Crystal & Space group & Case & Functional & Volume per atom [Å³/atom] & experimental value \\
\hline
Ti$_3$CuIn & C2/m, #12 & - & DFT (r2SCAN) & 17.0 & - \\
Be$_2$Si$_2$PAs$_3$ & C2, #5 & - & r2SCAN-L & 18.3 & - \\
GdNiBi$_2$ & P4/nmm, #129 & - & PET-OMat-S (machine-learned potential) & 24.7 & - \\
LiZrNiIn & F-43m, #216 & - & hybrid DFT (HSE06) & 15.7 & - \\
MgAu$_2$F$_8$ & C2/m, #12 & -4.5% biaxial strain in the (001) plane & r2SCAN+D3(BJ) & 12.8 & unstrained MgAu2F8 (P21/c): volume = 14.02 Å³/atom (diffraction) \\
BaSrHgSn & F-43m, #216 & - & DFT (r2SCAN) & 35.2 & - \\
Rb$_5$Sb$_2$Br$_2$ & Cmce, #64 & - & r2SCAN+rVV10 & 41.1 & - \\
beryllium tetraboride & Im-3m, #229 & - & DFT (r2SCAN) & 7.0 & - \\